When Sn_Si at the CoSi<sub>2</sub>/Si(001) interface with 0.5 ML Co (1.69×10¹⁴ per cm²) is calculated with HSE06 (remark: an idealized interface; the same calculation in r2SCAN failed its lab check), the barrier height for electrons (Φ<sub>B</sub>,n) is 0.77 eV and the p-type Schottky barrier height is 0.39 eV.
When LaCuSiN (P4/nmm) is calculated with r2SCAN, the reflectivity for light of wavelength 450 nm is 30 %, the reflectivity for light of wavelength 550 nm is 35 %, the reflectivity for light of wavelength 633 nm is 42 % and the reflectivity for light of wavelength 650 nm is 42 %.
When tetragonal ordered CuGa<sub>0.5</sub>Al<sub>0.5</sub>Se<sub>2</sub> (I-42m) (at 600 K) is calculated with r2SCAN, the 3rd-order/2nd-order force ratio in percent for thermal displacements with classical statistics is 29, the percentage of the inverse lifetime of heat-carrying phonons due to four-phonon collisions is 25 and the off-diagonal contribution to lattice thermal conductivity in percent is 5.
We ran r2SCAN+SOC on rhombohedral ScHCl (R-3m) (remark: The undoped crystal's own electrons and holes change the coefficient by 10 μV/K or more up to 10²⁰ per cm³ at 300 K, up to 10²¹ at 600 K and up to 10²¹ at 900 K, and the second set's often at heavier doping and lower temperature too. Those values, of which some even have their sign reversed, hang on the overlap, and on giving electrons and holes the same relaxation time. r2SCAN can close a real gap. HSE06 gives these bands no gap) and found that its undoped conductivity σ along lattice vector a divided by scattering time τ at 300 K is 58 ×10¹⁸ per Ω m s, its undoped conductivity σ along lattice vector a divided by scattering time τ at 600 K is 60 ×10¹⁸ per Ω m s, its undoped conductivity σ along lattice vector a divided by scattering time τ at 900 K is 63 ×10¹⁸ per Ω m s, its c-axis electrical conductivity per relaxation time σ/τ of the undoped material at 300 K is 0.41 ×10¹⁸ per Ω m s, its c-axis electrical conductivity per relaxation time σ/τ of the undoped material at 600 K is 0.29 ×10¹⁸ per Ω m s and its c-axis electrical conductivity per relaxation time σ/τ of the undoped material at 900 K is 0.24 ×10¹⁸ per Ω m s.
We ran r2SCAN on a neutral Li vacancy in Li3SmSb2 (P-3m1) (site 1a at 0 0 0, Li-rich) and found that its ΔE<sub>f</sub> without atomic relaxation is 1.34 eV.
When electrons as charge carriers in tetragonal TbSF (P4/nmm) is calculated with r2SCAN+SOC, the thermopower at 600 K for a doping level of 1e+18 cm⁻³ is -476 μV K⁻¹, the thermopower at 600 K for a doping level of 1e+19 cm⁻³ is -281 μV K⁻¹ and the thermopower at 600 K for a doping level of 1e+20 cm⁻³ is -111 μV K⁻¹.
We ran r2SCAN+U on monoclinic SrMo<sub>2</sub>O<sub>2</sub>(P<sub>2</sub>O<sub>7</sub>)<sub>2</sub> (P2<sub>1</sub>/c) (at 600 K) and found that its lattice thermal conductivity is 1.1 W/m·K, its isotopically pure lattice thermal conductivity is 1.1 W/m·K, its κ<sub>lat</sub> (grain size 100 nm) is 1.1 W/m·K, its lattice thermal diffusivity (D<sub>lat</sub>) is 0.41 mm²/s, its volumetric specific heat at constant volume is 2.78 MJ/(m³ K) and its heat-capacity-weighted anharmonic phonon linewidth as a percentage of frequency is 5.7.
We ran r2SCAN on EuRu4Sb12 (Im-3) and found that its incompressibility is 101 GPa.
We ran r2SCAN+rVV10 on a neutral Bi vacancy in Bi2OS2 (P4/nmm) (site 2c at 0.25 0.25 0.63, Bi-rich) and found that its E<sub>f</sub> is 2.66 eV.
We ran r2SCAN+rVV10 on rhombohedral scandium(III) telluride (R-3m) and found that its mean atomic volume is 30.0 Å3/atom. As measured, Sc2Te3 (Fddd) has a volume of 29.41 Å³/atom (298 K, diffraction).
We ran HSE06 on Cs8Rb2Hf5O2F30 (P-1) and found that its computed E<sub>g</sub> is 5.79 eV.
When hexagonal Mg<sub>6</sub>AgGa<sub>2</sub> (P-62m) is calculated with WC, the N(E) within ~0.2 eV of E<sub>F</sub> is 0.376 states/eV per atom.
We ran r2SCAN with HSE06 band edges on a N vacancy in tetragonal ordered In<sub>0.5</sub>Ga<sub>0.5</sub>N (I-42d) (remark: further charges may be stable) and found that its ZPL energy for electron capture by the +2 charge state is 1.19 eV, its structural relaxation energy after a defect of charge +2 captures an electron is 0.52 eV, its average phonon energy for electron capture in charge state +2 is 32 meV, its HR factor S, lower limit (e⁻ capture, charge state +2) is 16.0, its configuration-coordinate crossing-point barrier for electron capture by the +2 charge state is 0.21 eV and its peak photon energy emitted if electron capture by the +2 charge state is radiative is 0.67 eV.
We ran r2SCAN on cubic UIrPt<sub>4</sub> (F-43m) and found that its minimum Pt–Pt interatomic distance is 2.62 Å, its minimum iridium–platinum bond distance d<sub>min</sub> is 3.08 Å and its minimum uranium–platinum bond distance d<sub>min</sub> is 3.09 Å.
When tetragonal CdBe<sub>4</sub>Te<sub>5</sub> (I-4m2) is calculated with r2SCAN+rVV10, the vib. free energy (50 K) is 44 meV atom⁻¹, the vib. free energy (100 K) is 40 meV atom⁻¹, the vib. free energy (200 K) is 22 meV atom⁻¹, the vib. free energy (298 K) is -5 meV atom⁻¹, the vib. free energy (600 K) is -129 meV atom⁻¹ and the vib. free energy (1000 K) is -350 meV atom⁻¹.
When Sc2Sn3Sb2S12 (C2/m) is calculated with HSE06+D3, the magnetization M is 0.00 μB per atom.